DFT results

Q: What does r2SCAN+rVV10 give for BaPrAlSe4 [P21/m]?
A: The volume is 28.5 Å³/atom.

Task: estimate the r2SCAN+rVV10 result for C4H10Cl4S2Te [P21].
Answer: volume 14.3 Å³/atom
As measured, it has a volume of 14.54 Å³/atom (120 K, diffraction).

Task: estimate the optB88-vdW result for LuZr3In2 [P-3m1].
Answer: volume 23.2 Å³/atom

Q: What does rSCAN give for Cs2Be2PAs [P-6m2]?
A: The volume is 25.4 Å³/atom.

Task: estimate the r2SCAN result for ZrTc4Ge2 [R-3m].
Answer: volume 16.0 Å³/atom

Task: estimate the PBEsol result for Au4In4TeSe7 [Pm].
Answer: volume 28.4 Å³/atom

Task: estimate the HSE06 result for NaAgGa2S2Te2 [C2].
Answer: volume 26.6 Å³/atom

Task: estimate the PBEsol result for FrLiHgTe2 [I-4m2].
Answer: volume 33.2 Å³/atom

Task: estimate the AM05 result for Y3PSb2 [P-3m1] (under biaxial strain of +0.75% in the (0001) plane).
Answer: volume 26.5 Å³/atom

Task: estimate the PBEsol result for BaSrLaNbO6 [Cm].
Answer: volume 15.3 Å³/atom

Task: estimate the r2SCAN result for LaAuGa3 [I-4m2].
Answer: volume 20.3 Å³/atom

Q: What does r2SCAN+U give for Cu5FeO8 [F-43m]?
A: The volume is 10.1 Å³/atom.

Task: estimate the r2SCAN result for Pd5AlSb [P4/mmm].
Answer: volume 16.1 Å³/atom

Q: What does SevenNet-0 (machine-learned potential) give for Hf3Mn2Pd [P4/mmm]?
A: The volume is 16.6 Å³/atom.

Q: What does HSE06 give for NiSi2 [Fm-3m] (+1.2% biaxial strain in the (111) plane)?
A: The volume is 13.2 Å³/atom.
As measured, unstrained NiSi2 (Fm-3m) has a volume of 13.17 Å³/atom (diffraction).

Q: What does r2SCAN give for Y2Si [I4/mmm]?
A: The volume is 25.4 Å³/atom.